First-principles data

## FePdO4 (I41md)
r²SCAN+U results
real part ε1 of the complex permittivity for 633 nm light: 7.4
ε2 at 633 nm: 10

## Nd3TaO4Cl6 (P6_3/m)
G₀W₀@r²SCAN results
remark: 4f levels left out
theoretical G₀W₀ quasiparticle band gap: 6.28 eV

## Y6PdSe2S3 (C2/m)
r2SCAN results
remark: metallic, and in good metals electrons carry most of the heat
bulk/shear modulus ratio: 1.89
longitudinal sound velocity: 5.13 km s⁻¹
shear wave velocity: 2.86 km s⁻¹
mean acoustic wave velocity: 3.18 km s⁻¹
Debye temperature (ΘD): 335 K
κph,min: 0.75 W/(m K)

## YHf2Co9 (R-3m)
r2SCAN results
smallest cobalt–cobalt separation d_min: 2.40 Å
Hf–Co nearest-neighbor distance: 2.79 Å
Y–Co nearest-neighbor distance: 2.82 Å

## polar orthorhombic HfO2, diffusion of interstitial Mn, triply positive, unpaired electrons: 4
RPA+ on HSE06's orbitals results
remark: r2SCAN's barrier changed by +0.44 eV from the smaller supercell to the larger, so it may not be converged in the cell's size; r2SCAN's value in the smaller cell, where this and the later corrections are taken, differs from the larger cell's by 0.45 eV; this method missed its lab check
migration energy barrier in the [0 0 1] direction: 2.37 eV

## ilmenite-type ZnSnO3, shear strain of +1.5% between the [11-20] and [0001] directions
r2SCAN results
energy at which optical absorption first reaches 10 per micrometre: 3.788 eV
reflectance R at λ = 589 nm: 12.75 %
refractive index n (λ = 589 nm): 2.111
extinction coefficient at 589 nm: 0.001
refractive index n (λ = 193 nm): 2.143
extinction coefficient at 193 nm: 0.690

## Ni2In-type Mg2Ge
r2SCAN results
E_f: -0.14 eV per atom
expt.: Mg2Ge (Fm-3m): formation enthalpy -115 kJ/mol (298 K, derived from thermodynamic data)

## KCN (Pnma)
LDA results
theoretical energy gap: 5.42 eV

## HfZr2Pd4Sb4 (I-42m)
r2SCAN results
EFG tensor eigenvalue Vzz for Hf: -3.35 ×10²¹ V/m²
η of the EFG at Hf: 0.00
magnitude of e²qQ/h at the Hf site: 273 MHz
max. NQR freq. (Hf): 58.5 MHz
EFG tensor eigenvalue Vzz for Zr: -0.88 ×10²¹ V/m²
η of the EFG at Zr: 0.00

## Ruddlesden-Popper SrLa2Al2O7, Vac_O center, Wyck. 2b, frac. coords. 0 0 0.5
r²SCAN with HSE06 band edges results
remark: further charges may be stable
FWHM at 300 K of the luminescence from hole capture by a centre of charge +1: 0.72 eV

## (0001)-oriented Ca7SnTe8F48 surface (R3m)
r2SCAN results
remark: perhaps lowered by a distortion
surface energy per unit area: 0.36 J m⁻²

## HgGaAlSe4 (I-4)
r²SCAN + SOC results
spin-orbit split-off energy: 0.37 eV
valence-band spin splitting: 0.00 meV
spin-splitting coefficient αVB: 0.06 eV Å
conduction band spin-splitting energy: 0.00 meV

## Rh3Se4 (P-1)
r2SCAN results
Rh 4d orbital occupancy per atom: 8.1
occupied Rh 4d band center relative to the Fermi level: -2.98 eV
Se 4p orbital occupancy per atom: 4.2
occupied Se 4p band center relative to the Fermi level: -4.48 eV

## Al2Ti2O7/germanium gate stack
r2SCAN results
remark: a learned potential made the glass; this method failed its lab check
density of the insulating layer: 3.139 g/cm^3
high-frequency dielectric constant of the insulator: 3.646

## PbNiF6 (R-3), calculated at 300 K
r²SCAN+U results
lattice thermal conductivity: 5.3 W/(m K)
κ_lat without phonon-isotope scattering: 5.3 W/(m K)
lattice thermal conductivity including grain-boundary scattering (100 nm grains): 3.8 W/(m K)
phonon thermal diffusivity: 2.0 mm²/s
CV: 2.64 MJ/(m³ K)
heat-capacity-weighted anharmonic linewidth (% of frequency): 3.3

## CsFeCr2O8 (P-3)
r²SCAN+U results
highest spin moment in any atom-centred sphere: 4.00 μ_B

## KCoRhSe3 (P2_1/m)
r2SCAN results
distance to the convex hull: 2 meV per atom
atomization energy per atom: 3.80 eV per atom
D_calc: 5.26 g/cm^3

## TiRuPtAl (I-4m2)
PBEsol results
C13: 163.1 GPa
C33: 336.2 GPa
C44: 107.0 GPa
polycrystalline Poisson's ratio ν (Hill average): 0.296
polycrystalline longitudinal elastic wave velocity vl: 5.795 km s⁻¹
transverse sound velocity vt of the polycrystalline aggregate: 3.118 km s⁻¹

## In4SbP3 (Pm-3m)
PET-OMAD-S (machine-learned potential) results
min. optical phonon freq. at Γ (imag. as negative): 16.51 cm^-1

## Ag2SiO3 (P2_12_12_1)
HSE06 results
theoretical energy gap: 2.01 eV

## (001)-oriented Ba4AsSBr2 surface (P2/m)
r²SCAN+rVV10 results
surface energy per unit area: 0.48 J m⁻²

## GaAl2N3 (Cmc2_1)
HSE06 results
theoretical smallest valence-to-conduction band separation at the same k-point: 4.78 eV
expt.: GaAl2N3 (alloy, P63mc): band gap 4.87 eV (film, optical transmittance and reflectance)

## Ca2Cu5O7 (P2/m)
r²SCAN+U+rVV10 results
B0: 120 GPa

## Al5As3P2 (R3m)
r2SCAN results
remark: without LO-TO splitting
highest-frequency Γ mode without LO–TO splitting: 460 cm^-1